At the r2SCAN level, Sr2Au3ZnIn4 (P-4m2) shows a colour CIELAB (L*) of 87, a colour CIELAB (a*) of -6, a colour CIELAB (b*) of 15 and a colour CIELAB (C*) of 16.
According to PBEsol, Ru3TaO8 (R-3, No. 148) has a lowest optical phonon at the zone centre (negative if imaginary) of -80.68 cm⁻¹.
According to r2SCAN, VYO3 (Pnma, No. 62) has a largest spin moment on one atom of 1.617 μB. As measured, VYO3 (Pnma) has an ordered moment of 1.72 μB (low-temperature perovskite phase (below 75 K), single crystal, for V, neutron diffraction magnetic refinement).
According to HSE06 with spin–orbit coupling, holes in the valence band of AlNaGe (P4/nmm, No. 129) has a Seebeck coefficient at 300 K (doping 1e+18 per cm³) of 31 μV/K, a Seebeck coefficient at 300 K (doping 1e+19 per cm³) of 32 μV/K, a Seebeck coefficient at 300 K (doping 1e+20 per cm³) of 41 μV/K and a Seebeck coefficient at 300 K (doping 1e+21 per cm³) of 33 μV/K.
According to r2SCAN with spin–orbit coupling, C14H10N2O (P-1, No. 2) has a valence spin splitting of 0.00 meV, a valence spin splitting coefficient α of 0.00 eV Å, a conduction spin splitting of 0.00 meV and a conduction spin splitting coefficient α of 0.00 eV Å.
According to PET-OMAD-S (machine-learned potential), Ba2Te2SeS3 (Fmm2) has a formation energy of -1.07 eV per atom.
According to r2SCAN, TiCrAlC (P-3m1) has a states at the Fermi level per eV per atom of its element (Ti 3d) of 0.45, a states at the Fermi level per eV per atom of its element (Cr 3d) of 0.92, a states at the Fermi level per eV per atom of its element (Al 3p) of 0.11 and a states at the Fermi level per eV per atom of its element (C 2p) of 0.069.
According to HSE06, the (110) surface of Ti3Sn7O20 (Cmmm) (ending in 5 O over TiSn4, from the bulk band edges) has a surface ionization energy of 9.05 eV.
According to r2SCAN and PBEsol+U, HfCr3GaSe8 (R3m, No. 160) (remark: signs depend on the cell's orientation) has a piezoelectric strain coefficient (d15) of -4.0 pC/N, a piezoelectric strain coefficient (d22) of 1.0 pC/N, a piezoelectric strain coefficient (d31) of 0.4 pC/N and a piezoelectric strain coefficient (d33) of 1.3 pC/N.
According to r2SCAN+rVV10, Al2Mg2Te2S3 (P-3m1, No. 164) has a bulk modulus of 36 GPa.
According to vdW-DF3-opt1, Te (P3_121, No. 152) (remark: doubtful: it relaxed to a cell whose proportions differ from the given one's by over 8%) has a lowest optical phonon at the zone centre (negative if imaginary) of 80.68 cm⁻¹.
According to r2SCAN, CuHfGeAs (P4/nmm, No. 129) has a field gradient Vzz (Hf) of 2.75 ×10²¹ V/m², a field gradient's asymmetry (Hf) of 0.00, a quadrupole coupling size (Hf) of 224 MHz, a highest NQR line (Hf) of 48.1 MHz, a field gradient Vzz (Cu) of 1.42 ×10²¹ V/m² and a field gradient's asymmetry (Cu) of 0.00.